Simulation summary

Formula	Space group	System	Method	Remark	Result	measured
hexagonal Ti2GaC(0001)/cubic SrO(100) interface	-	-	r²SCAN+rVV10	-	shortest distance across 1.90 Å; interface dipole 3.51 eV	-
TiNiRhGe	I-4m2	-	r2SCAN meta-GGA	-	log moment slope with log volume 0.51; hydrostatic bulk modulus 199 GPa	-
Rb2VCl4F2	C2/m	-	HSE06 hybrid DFT	-	sizes of the largest moments within atomic spheres (V) 0.75 μB	-
U(BH4)3	Fm-3c	-	r²SCAN shifted to the HSE06 gap	-	refractive index at long wavelengths 1.71; electronic permittivity 2.91; refractive index at 589 nm 1.85; onset of direct absorption at 1 per μm 2.41 eV; calculated onset above band gap 0.01 eV; onset of direct absorption at 10 per μm 2.55 eV	-
FeOBr	P2/c	neutral O vacancy, 24-atom cell, from the pure elements	rVV10	-	formation energy 2.84 eV	-
ZrTiO4	P2/c	substitutional Cl impurity at the O site, site 4g at 0.24 0.08 0.59	r²SCAN with HSE06 band edges	further charges may be stable	zero phonon line (hole capture at charge 0) 4.08 eV; relaxation energy (hole capture at charge 0) 0.72 eV; mean phonon energy (hole capture at charge 0) 81 meV; lower bound on the Huang Rhys factor (hole capture at charge 0) 8.8; classical barrier to nonradiative capture (hole capture at charge 0) 3.95 eV; emission peak if radiative (hole capture at charge 0) 3.36 eV	-
Ba4FeRuO8	Cmmm	-	r²SCAN+U	-	shear modulus 51.5 GPa; Young's modulus 133 GPa; Poisson ratio 0.29; density 6.40 g/cm³; hydrostatic bulk modulus 108 GPa; universal anisotropy index 0.20	-
Ag2SnTe2	Pm	-	r²SCAN+rVV10	-	distance to the next valence band 0.04 eV	-
stannite CuZn2GaSe4	I-42m	holes	r²SCAN + SOC	The undoped crystal's own electrons and holes change the coefficient by 10 μV/K or more up to 10¹⁸ per cm³ at 900 K, and the second set's often at heavier doping and lower temperature too. Those values hang on the gap, and on giving electrons and holes the same relaxation time. r2SCAN usually makes a gap too narrow. HSE06 gives these bands a gap of 1.73 eV	Seebeck coefficient at 300 K (doping 1e+18 per cm³) 508 μV/K; Seebeck coefficient at 300 K (doping 1e+19 per cm³) 319 μV/K; Seebeck coefficient at 300 K (doping 1e+20 per cm³) 165 μV/K; Seebeck coefficient at 300 K (doping 1e+21 per cm³) 74 μV/K	-
HfSn2F8	C2/m	-	r²SCAN and r²SCAN+rVV10	-	highest polar longitudinal frequency 572 cm-1	-
Zr2NiCu3Si4	P-4m2	-	r2SCAN meta-GGA	-	reflectance (450 nm) 50 %; reflectance (550 nm) 53 %; reflectance (633 nm) 54 %; reflectance (650 nm) 54 %	-
TaRhAu	I4mm	-	DFT (PBEsol)	-	volume 16.0 Å³ per atom	-
4H-SiC	-	defect pair of a substitutional N impurity at the C site and a substitutional P impurity at the C site	HSE06 hybrid DFT	-	binding energy (positive if they attract) (N_C(+1) + P_C(+1) → N_C–P_C(+2)) -0.44 eV; binding energy (positive if they attract) (N_C(+1) + P_C(+1) + e⁻ → N_C–P_C(+1)) 0.04 eV; binding energy (positive if they attract) (N_C(+1) + P_C(+1) + 2 e⁻ → N_C–P_C(0)) 0.50 eV	-
AgBSe2	P-1	at 300 K	r²SCAN+rVV10	-	median free path (heat carriers) 18 nm; median speed (heat carriers) 1.4 km/s; median lifetime (heat carriers) 11 ps	-
Fr2RaU2O7	I4/mmm	-	r²SCAN+U	-	electron effective mass 4.10 electron masses	-
FeTaO4	P2/c	-	r²SCAN+U	-	formation energy -2.59 eV per atom	-
BeCN2	I-42d	interstitial Li, in equilibrium with the phases into which the crystal would decompose	r²SCAN with HSE06 band edges	-	formation energy with Fermi level at valence band top (charge +1) -1.25 eV	-
LiCuAl2S4	I-4	-	DFT (PBEsol)	-	hole mass (harmonic mean over directions) 1.075 m_e	-
tetragonal LaPt2Ge2	-	(101) slab, outermost layer half a plane of La, subsurface PtGe	r2SCAN meta-GGA	-	outer atoms move out from slab middle (La) -0.31 Å	-
NiTe2	P63mc	-	r²SCAN+rVV10	-	bulk modulus 49 GPa	NiTe2 (P-3m1): bulk modulus 53.3 GPa (synchrotron powder XRD at room temperature)
Mn2Fe4SiGe	P4/mmm	-	r2SCAN meta-GGA	doubtful: it relaxed to a cell whose proportions differ from the given one's by over 8%; without LO-TO splitting	highest zone-center phonon 351 cm⁻¹	-
Ta3Nb2VC6	C2/m	(010) slab, 4.7 Å film	r2SCAN meta-GGA	-	density of states within about 0.2 eV of the Fermi level 0.557 states/eV per atom	-
La2Ir4Ge3P	P-4m2	-	r2SCAN meta-GGA	-	interband ε2 (0.5 eV) 51; interband ε2 (0.75 eV) 46; interband ε2 (1 eV) 32; interband ε2 (1.25 eV) 30; interband ε2 (1.5 eV) 21; interband ε2 (2 eV) 15	-
Mg6VO8	Fm-3m	-	HSE06 (on a learned potential's structures, which DFT didn't relax again where its forces were small, with any size correction from that potential's own relaxations, and in HSE06's lattice)	-	migration barrier for interstitial H along the easiest path, by HSE06 1.529 eV	-